| compound | space group | observed | theory | remark | result |
|---|---|---|---|---|---|
| Na3TaI2F6 | P-3 | - | r²SCAN+rVV10 | - | calculated density 4.12 g/cm^3; ΔE vs. competing phases 21 meV atom⁻¹; cohesive energy 4.46 eV atom⁻¹ |
| Tl2NaRhF6 | Fm-3m | - | r²SCAN | doubtful | hole effective mass (harmonic mean over directions) 7.223 m₀ |
| CaHMnN | R-3m, rhombohedral | - | r²SCAN+rVV10 | - | maximum atomic magnetic moment μ_max 3.47 μ_B; volume magnetization μ0M 0.00 T |
| Ag2CO3 | P1, triclinic | Ag2CO3 (P21/m): formation enthalpy = -505.8 kJ/mol (powder, 298 K, standard thermochemical value) | PBE+D3 | - | E_form -0.70 eV atom⁻¹ |